Calculated properties

When ZnInMoO4 (Imma) (at 600 K) is calculated with r2SCAN+U, the size of cubic forces relative to harmonic forces in per cent for classical thermal motion is 24, the four-phonon percentage of the total scattering rate of heat-carrying phonons is 9 and the coherence contribution to lattice thermal conductivity in percent is 4. We ran r2SCAN+rVV10 on Rb2MgPaSe4 (P2/m) and found that its mean Bader basin volume V_Bader of Rb is 28.1 Å3, its mean Bader basin volume V_Bader of Mg is 6.7 Å3, its mean Bader basin volume V_Bader of Pa is 21.5 Å3 and its mean Bader basin volume V_Bader of Se is 38.3 Å3. We ran r2SCAN+rVV10 on InBaAs (Pnma) and found that its (ρλ)_max (worst transport axis) is 293 ×10⁻¹⁶ Ω m². When K2Ge4O7 (P-3m1) is calculated with r²SCAN, the band-gap shift per unit pressure is -19.5 meV/GPa, the computed band gap volume deformation potential is 0.96 eV, the computed volume deformation potential of the minimum direct band gap is -3.33 eV and the bulk modulus −V(∂P/∂V) is 49.4 GPa. When NiGeB2O6 (R-3) (at 600 kelvin) is calculated with r2SCAN+U, the lattice contribution to the thermal conductivity parallel to a is 11 W/m-K, the κL along b is 11 W/m-K and the κph ∥ c is 8.0 W/m-K. We ran r2SCAN+rVV10 on a-Te37As36Ge27 (remark: a learned potential made the glass) and found that its mass per unit volume is 5.21 g/cm3. When SiO2 (110) [I-42d] on top of monoclinic TiS3 (001) is calculated with r2SCAN+rVV10, the shortest interatomic distance across the interface is 1.97 Å. We ran r²SCAN on Mo3Ta2Ti3 (Immm) and found that its density of states at the Fermi energy including spin-orbit interaction is 1.23 per eV per atom. We ran r²SCAN on Al4Zn2Sc3 (C2/m) and found that its EFG Vzz (Zn) is 4.35 ×10²¹ V/m², its asymmetry parameter of the electric field gradient at Zn is 0.12, its modulus of the zinc nuclear quadrupole coupling e²Qq/h is 12.8 MHz and its max. NQR freq. (Zn) is 3.84 MHz. We ran HSE on B diffusing interstitially in GaAs (gallium arsenide) (+1 charge state) and found that its migration barrier in all three dimensions is 0.88 eV. When NiTi3Te6 (R-3) is calculated with r²SCAN, the density of states at the Fermi energy including spin-orbit interaction is 0.42 per eV per atom. When SnMgCaO4 (Imma) is calculated with r2SCAN shifted to the HSE06 gap, the refractive index na at 589 nm is 1.79, the refractive index for 589 nm light polarised parallel to the b-axis is 1.85 and the c-axis refractive index at 589 nm is 1.84. We ran GGA-PBEsol on CdZnH2O2F2 (Pm) and found that its lowest zone-center optical phonon frequency (negative if imaginary) is 68.25 1/cm, its mean electronic dielectric constant ε∞ is 3.187 and its n_avg (long-wavelength limit, mean over directions) is 1.785. We ran PBEsol + spin-orbit coupling on HgLi3 (Fm-3m) and found that its phonon energy at which the cumulative resistivity at 77 K reaches 50% of its total is 4.9 meV. When C18H54B2P2Si4 (P-1) is calculated with HSE, the computed bandgap is 6.69 eV. When Al3Nb2Ti (P4/mmm) is calculated with r²SCAN, the modulus of rigidity (G) is 69 GPa and the Young modulus is 179 GPa. When 211 MAX phase AlTa2C is calculated with rMS-RPBEl, the average DOS within approximately ±0.4 eV of the Fermi level is 0.305 states/eV per atom. We ran WC on L12 Pd3V (+0.8% biaxial strain parallel to (111)) (remark: not the ground state) and found that its average DOS within approximately ±0.2 eV of the Fermi level is 1.210 states/eV per atom, its mean Fermi velocity ⟨vF⟩ is 2.162 10⁵ m/s, its spin polarization near EF is 88.32 % and its largest atomic spin magnetic moment is 1.357 Bohr magnetons. We ran HSE06 + spin-orbit coupling on electrons as charge carriers in stannite ZnCu2SiTe4 (I-42m) and found that its peak relaxation-time-normalized power factor at room temperature with S at least 100 μV K⁻¹ in absolute value is 4.5 ×10¹⁰ W/(m K² s), its peak relaxation-time-normalized power factor at 600 K with S at least 100 μV K⁻¹ in absolute value is 14 ×10¹⁰ W/(m K² s) and its peak relaxation-time-normalized power factor at 900 K with S at least 100 μV K⁻¹ in absolute value is 27 ×10¹⁰ W/(m K² s). We ran r²SCAN on Ge3SiO8 (P3221) (at 300 kelvin) and found that its lattice contribution to the thermal conductivity parallel to a is 3.5 W/m-K, its κL along b is 3.5 W/m-K and its κph ∥ c is 8.8 W/m-K. When Na2CuVF7 (Pnma) is calculated with r2SCAN+U shifted to the HSE06 gap, the absorption threshold for vertical transitions at α = 1 μm⁻¹ is 3.17 eV, the computed absorption edge offset above Eg is 0.18 eV, the absorption threshold for vertical transitions at α = 10 μm⁻¹ is 3.30 eV, the coefficient of direct absorption for 589 nm light is 0.00 per μm and the maximum theoretical PV efficiency for a 0.5-micrometer-thick absorber (direct absorption only) is 3.1 %. We ran r²SCAN on SnLa (Cmcm) and found that its percent change in lattice parameter a per 1% change in volume is 0.28, its percent change in lattice parameter b per 1% change in volume is 0.35 and its percentage change in lattice constant c for a volume change of 1% is 0.37. When the (101) surface of CuMgZnF6 (P42nm) (ending in F over Cu, F and F, from the bulk band edges) is calculated with HSE, the surface ionisation energy is 8.43 eV. When the (100) face of Pd2YSi (Pnma) (7.3 Å thick layer) is calculated with r²SCAN, the average DOS within approximately ±0.2 eV of the Fermi level is 0.772 states/eV per atom. We ran HSE06+D3 on Bi2Sr3Se6 (Cmcm) and found that its ΔEf is -1.44 eV atom⁻¹. When BiSb3Te6 (Cm) is calculated with HSE06 + spin-orbit coupling, the maximum hole effective mass over all directions is 0.29 mₑ, the hole density-of-states effective mass is 0.49 mₑ and the valence-band effective DOS at room temperature is 8.7e+18 per cm³. When CrLa2BaN4 (Cmcm) is calculated with r²SCAN (remark: has imaginary modes; without LO-TO splitting), the highest optical phonon frequency at Γ is 684 1/cm. When Ca2InSnN (P4/mmm) is calculated with r²SCAN, the unscreened free-carrier plasma energy ħω_p is 3.79 eV, the minimum unscreened ħω_p over polarizations is 3.61 eV, the energy of the lowest plasmon mode is 11.44 eV, the LSPR quality factor −ε′/ε″ (λ = 633 nm) is 0.03, the total solar absorptance of an opaque surface is 48 % and the visible light transmission (VLT) through a 10 nm film is 24 %. We ran r²SCAN on Au8GaSb2 (C2/m) and found that its real dielectric function ε1(633 nm) is -15 and its imaginary dielectric function ε2(633 nm) is 21. Measurements on SiP (Cmc21) find a band gap of 1.71 eV. When o-silicon phosphide is calculated with GW (G0W0 from r2SCAN), the computed minimum direct band gap is 2.24 eV, the Z(VBM) is 0.77 and the CBM quasiparticle weight Z is 0.79. When Mn2PbTlSeBr5 (P21/m) is calculated with r2SCAN+U+rVV10, the theoretical density is 6.00 g/cm3 and the energy relative to the most stable decomposition products is 10 meV atom⁻¹. We ran r²SCAN on AlMoTi6 (R-3m) and found that its orbital-resolved DOS at EF for Ti 3d (eV⁻¹ per Ti atom) is 0.89, its orbital-resolved DOS at EF for Mo 4d (eV⁻¹ per Mo atom) is 0.61 and its orbital-resolved DOS at EF for Al 3p (eV⁻¹ per Al atom) is 0.40.